First-principles data

Crystal & Symmetry & Case & Method & Remark & Calculated bandgap [eV] & experiment \\
\hline
K$_2$ZnZrSeS$_3$ & Cm, No. 8 & - & HSE06 & - & 1.79 & - \\
C$_8$H$_{16}$N$_2$O$_4$ & P2$_1$/c, No. 14 & - & r²SCAN+rVV10 & - & 5.18 & - \\
EuPuN2 & R-3m & - & HSE06 & - & 0.00 & - \\
GaAl$_2$Sb$_3$ & I$\bar{4}$m2, No. 119 & - & evGW@r²SCAN & doubtful: the pseudopotential, basis or grid may have caused an error & 1.55 & - \\
MgPd$_4$Zn$_8$ & I4/mmm, No. 139 & - & r2SCAN & - & 0.00 & - \\
Cd4HgS3Te2 & Cm & - & GLLB-SC & - & 0.74 & - \\
LN-type zinc metastannate & - & - & r2SCAN & - & 2.00 & band gap = 3.4 eV \\
KPb$_2$Cl$_5$ (potassium lead chloride) & P2$_1$/c, No. 14 & on the r2SCAN+rVV10 structure & an optimally tuned hybrid with spin-orbit coupling & it relaxed far from the starting structure & 5.08 & band gap = 4.79 eV (monoclinic) \\
GaAlNAs & P2221 & -2% biaxial strain in the (010) plane & N12-SX & - & 0.00 & - \\
ThMgAsN & R-3m & - & HSE06 & - & 0.50 & - \\
C14H19NO & P21 & - & HSE06 & - & 4.92 & - \\
orthorhombic Na2SrZnBi2 & Pmc21 & - & HSE06 & - & 0.00 & - \\
TiSn2S2Se4 & C2/m & - & HSE06+D3(BJ) & doubtful: the cell's symmetry or starting geometry may have kept it from a lower structure & 0.57 & - \\
RbPbGaF6 & P312 & - & r2SCAN & - & 4.84 & - \\
MoBr$_4$ (molybdenum tetrabromide) & C2/m, No. 12 & -0.8% uniaxial strain along [001] & rVV10 & - & 0.00 & - \\
Nb$_2$BiO$_6$ & C2/m, No. 12 & - & HSE06 & - & 0.00 & - \\
HgAlBSnO$_6$ & R3, No. 146 & - & HSE06 & - & 2.92 & - \\
Sn4S3Se & Amm2 & at 1.5 GPa & HSE06 & - & 0.44 & SnS0.75Se0.25 (alloy, orthorhombic, Pnma): smallest direct gap = 1.2 eV (film, UV-Vis transmission) \\
Cr$_4$O$_7$ & P$\bar{1}$, No. 2 & - & HSE06 & - & 0.33 & - \\
rutile GeO2 & P42/mnm & - & HSE06 & - & 3.69 & band gap = 4.68 eV (rutile, 10 K, optical absorption) \\
K$_5$AuO$_2$S & P4/mmm, No. 123 & - & HSE06 & - & 2.69 & - \\
SrGa$_2$Br$_6$ & R3, No. 146 & - & vdW-DF-cx & - & 3.01 & - \\
CaTiTeO6 & P312 & - & HSE06 & - & 4.31 & - \\
perovskite barium zirconium sulfide & - & on the r2SCAN+rVV10 structure & PBEsol with its own U and V & - & 1.62 & band gap = 1.94 eV (powder) \\
Y3GeSe2 & C2/m & - & HSE06 & - & 0.00 & - \\
Zr$_3$Te$_4$Se$_2$ & Cm, No. 8 & - & r²SCAN+rVV10 & - & 0.00 & - \\
V3Se & I-42m & +4.5% uniaxial strain along [001] & HSE06 & - & 0.00 & - \\
NaLiCoS$_2$ & Cm, No. 8 & - & HSE06 & - & 2.99 & - \\
KLuO$_2$ & R$\bar{3}$m, No. 166 & (11$\bar{2}$0) surface plane, 5.0 Å film & GAM & - & 1.46 & - \\
GaGeSe & R$\bar{3}$m, No. 166 & sheet, 1 layer & LDA & - & 0.71 & - \\
TiV5Mo2 & I4/mmm & - & r2SCAN & - & 0.00 & - \\
Ba2LaNpS6 & P21/c & - & r²SCAN+rVV10 & - & 0.83 & - \\